DFT results

## TiNbGe (P-62m)
PBEsol+DMFT results
linear specific heat coefficient γ: 4.851 mJ/(mol K²)

## B₂BaGeSe₆ (P1)
r²SCAN results
constant-volume heat capacity (Cv, 50 K): 77 J/(mol K)
constant-volume heat capacity (Cv, 100 K): 141 J/(mol K)
constant-volume heat capacity (Cv, 200 K): 194 J/(mol K)
constant-volume heat capacity (Cv, 298 K): 218 J/(mol K)
constant-volume heat capacity (Cv, 600 K): 240 J/(mol K)
constant-volume heat capacity (Cv, 1000 K): 246 J/(mol K)

## MgHgSi2As4 (I-4)
r²SCAN results
V(300 K): 23.85 Å^3/atom
theoretical density at a temperature of 300 K: 5.05 g/cc
bulk modulus without zero-point or thermal effects: 67 GPa
B(0 K): 66 GPa
B(300 K): 65 GPa
constant-pressure heat capacity at 300 K: 180.8 J/(mol K)

## Ba4Zn3Ga5 (P-6m2)
r²SCAN results
distance to the convex hull: 30 meV per atom
energy of cohesion: 2.66 eV atom⁻¹
DOS at E_F: 0.53 per eV per atom
γ_band: 15.0 mJ/(mol K²)
density: 5.28 g/cc

## Ca₃Cu₄Sn₄ (Immm)
r²SCAN results
distance to the convex hull: 39 meV per atom
energy of cohesion: 3.56 eV atom⁻¹
DOS at E_F: 0.46 per eV per atom
γ_band: 11.9 mJ/(mol K²)
density: 5.99 g/cc
heat of formation with spin-orbit effects included: -0.391 eV atom⁻¹

## Ba2Mg16Ga (R3m)
r²SCAN results
distance to the convex hull: 28 meV per atom
energy of cohesion: 1.88 eV atom⁻¹
DOS at E_F: 0.45 per eV per atom
γ_band: 20.3 mJ/(mol K²)
density: 2.46 g/cc

## MgMoO₄ (Cmcm)
r²SCAN results
vibrational entropy at 50 K: 6.0 J/(mol K)
vibrational entropy at 100 K: 25.2 J/(mol K)
vibrational entropy at 200 K: 70.8 J/(mol K)
vibrational entropy at 298 K: 109.8 J/(mol K)
vibrational entropy at 600 K: 196.2 J/(mol K)
vibrational entropy at 1000 K: 268.2 J/(mol K)
experiment: MgMoO4 (C2/m): standard entropy 118.8 J/(mol K) (298 K)

## Mo₂Sc₅ (I4/mmm)
r²SCAN results
distance to the convex hull: 50 meV per atom
energy of cohesion: 4.44 eV atom⁻¹
DOS at E_F: 0.63 per eV per atom
γ_band: 10.43 mJ/(mol K²)
density: 4.51 g/cc

## AuBa₃ (P4/mmm)
r²SCAN results
distance to the convex hull: 41 meV per atom
energy of cohesion: 2.78 eV atom⁻¹
DOS at E_F: 0.73 per eV per atom
γ_band: 6.88 mJ/(mol K²)
density: 5.34 g/cc
heat of formation with spin-orbit effects included: -0.393 eV atom⁻¹

## C₃OV₆ (R3)
PBEsol+DMFT results
linear specific heat coefficient γ: 13.65 mJ/(mol K²)

## IrNi₆V (Amm2)
r²SCAN results
distance to the convex hull: 37 meV per atom
energy of cohesion: 5.09 eV atom⁻¹
DOS at E_F: 0.94 per eV per atom
γ_band: 17.60 mJ/(mol K²)
density: 10.94 g/cc
heat of formation with spin-orbit effects included: -0.131 eV atom⁻¹

## a-Sn₀.₅Si₀.₃Ge₀.₂O₂
r2SCAN+rVV10 results
remark: a learned potential made the glass
lattice vibrational entropy at 300 K: 2.16 k_B per atom
zero-point energy: 81.2 meV per atom

## FeHgZr₂ (P4/mmm)
PBEsol+DMFT results
linear specific heat coefficient γ: 15.012 mJ/(mol K²)

## FeCoAl2, (110) film, about 8 Å thick, with Ir for the outermost Co
PBEsol+DMFT results
linear specific heat coefficient γ: 25.240 mJ/(mol K²)

## a-Ge₀.₂₃Sb₀.₁₈Te₀.₄₈Se₀.₁₁
r2SCAN+rVV10 results
remark: a learned potential made the glass
lattice vibrational entropy at 300 K: 5.66 k_B per atom
zero-point energy: 19.9 meV per atom

## β-AlH₄Li
r2SCAN+rVV10 results
vibrational entropy at 50 K: 3.6 J/(mol K)
vibrational entropy at 100 K: 16.8 J/(mol K)
vibrational entropy at 200 K: 44.4 J/(mol K)
vibrational entropy at 298 K: 69.6 J/(mol K)
vibrational entropy at 600 K: 133.2 J/(mol K)
vibrational entropy at 1000 K: 194.4 J/(mol K)
experiment: AlH4Li (P21/c): standard entropy 78.72 J/(mol K) (298.15 K, evaluated compilation)

## FeN₂ (Pnnm)
PBEsol+DMFT results
linear specific heat coefficient γ: 15.534 mJ/(mol K²)

## AlFe₆GaGe₄ (Immm)
PBEsol+DMFT results
linear specific heat coefficient γ: 248.6 mJ/(mol K²)

## Co₉Nb₂Ta, (0001)-oriented slab, ~12 Å thick, indexed on the ordered crystal's axes
PBEsol+DMFT results
linear specific heat coefficient γ: 73.21 mJ/(mol K²)

## FeMgO₄Si (Pnma)
r2SCAN+U results
vibrational entropy at 50 K: 3.5 J/(mol K)
vibrational entropy at 100 K: 20.3 J/(mol K)
vibrational entropy at 200 K: 66.5 J/(mol K)
vibrational entropy at 298 K: 109.2 J/(mol K)
vibrational entropy at 600 K: 207.9 J/(mol K)
vibrational entropy at 1000 K: 291.2 J/(mol K)

## RhScZn (P6̄2m)
r²SCAN results
distance to the convex hull: 87 meV per atom
energy of cohesion: 4.37 eV atom⁻¹
DOS at E_F: 0.67 per eV per atom
γ_band: 4.71 mJ/(mol K²)
density: 7.26 g/cc

## O₇Sb₃ (Imma)
r²SCAN results
distance to the convex hull: 126 meV per atom
energy of cohesion: 4.07 eV atom⁻¹
DOS at E_F: 0.06 per eV per atom
γ_band: 1.3 mJ/(mol K²)
density: 5.82 g/cc
heat of formation with spin-orbit effects included: -1.301 eV atom⁻¹

## AuRh₆Ti₅ (Immm)
r²SCAN results
distance to the convex hull: 19 meV per atom
energy of cohesion: 5.74 eV atom⁻¹
DOS at E_F: 0.68 per eV per atom
γ_band: 19.2 mJ/(mol K²)
density: 9.84 g/cc
heat of formation with spin-orbit effects included: -0.781 eV atom⁻¹

## AgNa₂Sn (F4̄3m)
PET-OMAD-S (machine-learned potential) results
lowest zone-centre optic mode frequency (negative when imaginary): 82.42 cm⁻¹
average linear thermal expansion coefficient at 300 K: 35.83 ppm/°C
mode-averaged Grüneisen parameter at T = 300 K: 2.097
molar heat capacity at constant pressure and 300 K: 103.04 J/(mol K)
S at 298.15 K: 171.12 J/(mol K)